Calculated properties

Cu2CdGeTe2S2 (C2, No. 5)
functional: r2SCAN
band center of the strongest IR absorption: 333 cm⁻¹
IR intensity of the most intense mode: 339 km/mol
ΣI_IR: 1547 km/mol
ω_LO,max: 345 cm⁻¹

La2Ni3PtSn4 (P-4m2, No. 115)
functional: r2SCAN
unscreened plasma energy of the conduction electrons: 4.36 eV
smallest eigenvalue of the unscreened plasma frequency tensor: 3.90 eV
energy of the lowest-lying plasmon: 13.65 eV
−ε_1/ε_2 at 633 nm: 0.17
fraction of incident sunlight absorbed by an opaque specimen: 45 %
T_vis of a 10 nm film: 36 %

Pd8P2S (C2/m, No. 12)
functional: r2SCAN
average volume of palladium atoms by Bader partitioning: 15.3 Å3
average volume of phosphorus atoms by Bader partitioning: 12.2 Å3
average volume of sulfur atoms by Bader partitioning: 15.4 Å3

Fe2P-type Pt2Ge
functional: r2SCAN+rVV10
cohesive energy per atom: 5.80 eV/atom

Na2Cu2ThSe4 (C2/m, No. 12)
functional: r2SCAN
average volume of sodium atoms by Bader partitioning: 10.4 Å3
average volume of copper atoms by Bader partitioning: 14.4 Å3
average volume of thorium atoms by Bader partitioning: 21.2 Å3
average volume of selenium atoms by Bader partitioning: 34.8 Å3

BaLaCuSe3 (Pnma)
functional: r2SCAN
ρ: 5.67 g/cm3
E_compound − E_competing phases: -50 meV/atom
cohesive energy: 4.78 eV/atom

Zr2Mn3Al (P63/mmc, No. 194)
functional: r2SCAN
average Zr Bader charge: 1.12 e
average Mn Bader charge: -0.71 e
average Al Bader charge: -0.12 e

SrPd2Ag2Al (Cmmm, No. 65)
functional: r2SCAN
interband ε_2 at 3 eV: 6.8
interband ε_2 at 5 eV: 3.6

CsHS2O7 (P-1, No. 2)
functional: r2SCAN
∂E_g/∂p: 119 meV/GPa
theoretical dE_g/d ln V: -1.37 eV
theoretical hydrostatic deformation potential of the lowest direct gap (dE/d ln V): -1.37 eV
hydrostatic bulk modulus: 11.5 GPa

Ni3TeO6 (trinickel tellurate) (R3, No. 146)
functional: r2SCAN+U
modulus of rigidity: 86.5 GPa
Young modulus: 224 GPa
Poisson's ratio: 0.29
ρ: 6.36 g/cm3
hydrostatic bulk modulus: 181 GPa
A^U: 0.02

CoNiP (P4/nmm)
functional: PET-OMat-S (machine-learned potential)
volume: 10.9 Å3/atom

Cu3PSe3S (Cm, No. 8)
functional: r2SCAN
single-crystal elastic constant C46: -0.7 GPa

HoMo2SbO9 (C2/c, No. 15)
functional: r2SCAN
V_zz(Sb): -39.8 ×10²¹ V/m²
EFG asymmetry parameter η at the Sb site: 0.06
magnitude of the Sb quadrupole coupling constant: 523 MHz
highest pure quadrupole resonance frequency of antimony: 157 MHz

FeBr2 (iron dibromide) (C2/m, No. 12)
functional: HSE06
high-frequency relative permittivity: 3.93
refractive index: 1.98
optical birefringence: 0.225
sub-bandgap reflectance: 0.108
optical polarizability: 9.02 Å³ per formula unit

a-TiNbSiOx (Ti:Nb:Si = 74:20:6)
functional: r2SCAN+rVV10
remark: a learned potential made the glass; this method failed its lab check; its conductivities tend to be low
vibrational thermal conductivity at 600 K in the Allen–Feldman model: 1.29 W/(m·K)

Ti2NbFe3 (P4/mmm)
functional: r2SCAN+SOC
magnetic anisotropy energy density: -0.24 MJ/m³
magneto-crystalline anisotropy energy E_MCA: -0.042 meV per magnetic atom
spin part of the magnetisation: 0.29 T

TlSbF6 (thallium(I) hexafluoroantimonate) (R-3, No. 148)
functional: PBEsol
enthalpy of formation: -2.28 eV/atom

Ca2Rh3 (Immm)
functional: r2SCAN
enthalpy of formation: -0.37 eV/atom

SrMg2SnSi (I4mm, No. 107)
functional: PET-MAD-S 1.6 (machine-learned potential)
volume: 25.1 Å3/atom

alpha-B2O3 (P3121)
functional: DD-RSH-CAM
theoretical minimum direct energy gap less the fundamental gap with the dielectric-dependent range-separated hybrid DD-RSH-CAM: 0.27 eV

C6H8FeKN3O10 (P2/c, No. 13)
functional: r2SCAN+U+rVV10
energy above the convex hull: 115 meV/atom
ρ: 2.12 g/cm3

Br (elemental bromine) (I-43m, No. 217)
functional: PET-OMat-S+D3(BJ) (machine-learned potential)
volume: 53.1 Å3/atom
observed: Br (Cmce): volume = 32.99 Å³/atom (170 K, diffraction)

Heusler Ru2VSi
functional: rev-vdW-DF2
spin magnetic moment of V: 0.79 μ_B

KCeCr2O8 (P-3m1, No. 164)
functional: r2SCAN+U shifted to the HSE06 gap
long-wavelength index of refraction: 1.86
high-frequency relative permittivity: 3.46
real part of the complex refractive index at 589 nm: 1.93
long-wavelength Δn: 0.045
birefringence at 589 nm: 0.080
energy at which direct absorption first reaches 1 per micrometre: 2.02 eV

Ti4CuAu3 (P4mm, No. 99)
functional: r2SCAN
plasma frequency ω_p: 3.44 eV
rms Fermi velocity ⟨v_F²⟩^(1/2): 3.80 ×10⁵ m/s
λ × ρ_0: 17.1 ×10⁻¹⁶ Ω m²
smallest principal plasma frequency: 2.72 eV
maximum plasma frequency: 3.75 eV
ρλ product along the best axis: 14.5 ×10⁻¹⁶ Ω m²

RbAu2In2 (C2/m)
functional: r2SCAN
CIELAB lightness: 79
redness (a*): 3
yellowness (b*): 2
chroma C*: 4

ZrV2TaN4 (P2/m, No. 10)
functional: r2SCAN
mean V-site bond distance (CN = 6): 2.166 Å

InP, Mo migration by the interstitial mechanism, zinc-blende, charge +1, unpaired electrons: 5
functional: HSE06
remark: The test that the top is a first-order saddle didn't settle
E_m (3D): 1.03 eV

LaRh3Bi (Imma, No. 74)
functional: r2SCAN
absorption cross section per unit volume of a small sphere in water from 400 to 700 nm: 16 μm²/μm³
absorption cross section per unit volume of a small sphere in water from 700 to 1350 nm: 4.6 μm²/μm³

Ta2NbWRu2 (Cmmm, No. 65), uniaxially strained by +1.5% along [001]
functional: HSE06
remark: without LO-TO splitting
highest phonon wavenumber at q = 0 (without LO–TO splitting): 241 cm⁻¹

BeP2 (beryllium diphosphide) (C2/c, No. 15), Se_P defect, 8f lattice site located at 0.17, 0.06, 0.92
functional: r2SCAN with HSE06 band edges
ZPL energy for hole capture by the 0 charge state: 1.07 eV
reorganization energy for hole capture by the q = 0 defect: 0.15 eV
mean phonon energy of the q → q + 1 hole-capture transition with q = 0: 38 meV
Huang–Rhys factor (lower bound) for hole capture in the 0 charge state: 4.1
ΔE_b (classical, nonradiative hole capture, q = 0): 1.36 eV
luminescence band maximum for radiative capture of a hole by the defect with charge 0: 0.92 eV

Na3Rh2VSe6 (C2/m, No. 12)
functional: r2SCAN
energy above the convex hull: 28 meV/atom
cohesive energy: 3.75 eV/atom
ρ: 5.37 g/cm3